{"compound": "tetragonal Al1 Ga12 Y2", "space_group": "P4/nbm, no. 125", "method": "r2SCAN", "mean atoms-in-molecules (AIM) charge on Y [e]": 1.60, "mean atoms-in-molecules (AIM) charge on Ga [e]": -0.37, "mean atoms-in-molecules (AIM) charge on Al [e]": 1.27}
{"compound": "Mn2Pd4GaSb", "space_group": "R-3m", "method": "r2SCAN", "calculated band gap including spin-orbit coupling [eV]": 0.00}
{"compound": "ZnH2Se2O8", "space_group": "P21/c", "method": "r2SCAN", "average vibrational frequency of the zinc atoms [cm-1]": 162, "average vibrational frequency of the hydrogen atoms [cm-1]": 1595, "average vibrational frequency of the selenium atoms [cm-1]": 331, "average vibrational frequency of the oxygen atoms [cm-1]": 448}
{"compound": "amorphous Ge54Ti46 oxide", "method": "r2SCAN+rVV10", "remark": "a learned potential made the glass", "volumetric mass density [g/cm^3]": 3.833, "E-modulus [GPa]": 71.441, "average cation coordination number": 4.645, "mean bond length ⟨d⟩ [Å]": 1.829, "formation energy per atom (E_form) [eV per atom]": -2.416}
{"compound": "tetragonal Ag3 Br4 Li1", "space_group": "I-42m, no. 121", "system": "point defect Pb_Li, 1 in every 4 substituted", "method": "r2SCAN", "substitution energy E_sub [eV]": 3.62}
{"compound": "Mg4BeSi10O25", "space_group": "Cmme", "method": "r2SCAN", "ρ_calc [g/cm^3]": 2.32, "E_hull (compound itself excluded from the hull) [meV per atom]": 38, "cohesive energy of the solid [eV per atom]": 6.21}
{"compound": "As2Se3", "space_group": "P-3m1", "method": "LDA", "mean atomic volume [Å3/atom]": 22.2, "measured": "As2Se3 (P21/c): volume = 25.62 Å³/atom (diffraction)"}
{"compound": "monoclinic O7 P2 V1", "space_group": "P21, no. 4", "system": "point defect Nb_V, 1 in every 4 substituted", "method": "r2SCAN", "total spin magnetic moment of the cell [μ_B]": 4, "maximum local spin moment [μ_B]": 1.228}